DFT results

Compound & Symmetry & System & Method & Result & experiment \\
\hline
cation-ordered orthorhombic N2TiZn & - & free carriers (electrons) & HSE06 + spin-orbit coupling & absolute Seebeck coefficient S(T = 300 K) at doping level N = 1e+18 cm⁻³ -550 μV K⁻¹; absolute Seebeck coefficient S(T = 300 K) at doping level N = 1e+19 cm⁻³ -353 μV K⁻¹; absolute Seebeck coefficient S(T = 300 K) at doping level N = 1e+20 cm⁻³ -171 μV K⁻¹; absolute Seebeck coefficient S(T = 300 K) at doping level N = 1e+21 cm⁻³ -48 μV K⁻¹ & - \\
AgAuBa4O6 & Cmcm, No. 63 & - & DFT-r2SCAN & bulk modulus B_0 79 GPa & - \\
S2Sn & P4_2/nmc, No. 137 & (001) slab & r2SCAN+rVV10 & surface electron affinity E_ea calculated with a semilocal XC functional 4.93 eV; surface ionization potential (semilocal DFT) 6.36 eV & S2Sn (2H polytype, hexagonal layered, P-3m1): surface electron affinity = 4.16 eV (single crystal, (001) face, 300 K, IPES and XPS secondary electron cut-off), surface ionisation energy = 6.44 eV (single crystal, (001) face, 300 K, XPS valence band and secondary electron cut-off) \\
chalcopyrite ZnGeP2 & I-42d & -1% biaxial strain in the (110) plane & PET-OMat-S (machine-learned potential) & total energy per atom referenced to zero strain 2.092 meV per atom; mean in-plane normal stress in the tension-positive convention -1.685 GPa & - \\
GaNbO6Sr2 & I4/m, No. 87 & p-type transport & r2SCAN + spin-orbit coupling & absolute Seebeck coefficient S(T = 900 K) at doping level N = 1e+18 cm⁻³ 842 μV K⁻¹; absolute Seebeck coefficient S(T = 900 K) at doping level N = 1e+19 cm⁻³ 644 μV K⁻¹; absolute Seebeck coefficient S(T = 900 K) at doping level N = 1e+20 cm⁻³ 446 μV K⁻¹; absolute Seebeck coefficient S(T = 900 K) at doping level N = 1e+21 cm⁻³ 249 μV K⁻¹ & - \\
Ni3PdCd2Ga2 & P4/mmm & spin-orbit: if heavy & r2SCAN with the coupling to phonons & electronic heat capacity coefficient calculated with r2SCAN, after any correction for spin-orbit interaction 9.08 mJ/(mol K²) & - \\
Mg2NaO10V3 & P-1, No. 2 & - & DFT-r2SCAN & K/μ 2.01; P-wave velocity V_P 6.38 km/s; shear-wave speed c_s 3.49 km/s; average speed of sound 3.89 km/s; Debye temperature 499 K; minimum phonon thermal conductivity 1.4 W/mK & - \\
MgVSn4 & I4/mcm & 119Sn Mössbauer spectrum & DFT-r2SCAN & Sn isomer shift relative to CaSnO3 or SnO2 2.29 mm/s; Sn quadrupole splitting 1.28 mm/s; electric field gradient (EFG) V_zz at tin nuclei -15.1 ×10²¹ V/m²; η_Q(Sn) 0.41 & - \\
MgHf3Pt2 & Pmc21 & - & DFT-r2SCAN & Hf–Pt nearest-neighbor distance 2.64 Å; Mg–Pt nearest-neighbor distance 2.76 Å & - \\
GeMnTe4Tl2 & I-42m, No. 121 & - & r2SCAN+rVV10 & mean local plus induced spin moment per Mn atom 5 μB & - \\
Nb2Te & P4/nmm, No. 129 & - & r2SCAN+rVV10 & sliding energy barrier 6.34 meV Å⁻²; barrier height for layer gliding (at the higher-barrier gap where there are two) 6.34 meV Å⁻² & - \\
NiPd3Sn6 & P2_1/c, No. 14 & - & DFT-r2SCAN & formation enthalpy -0.26 eV/atom & - \\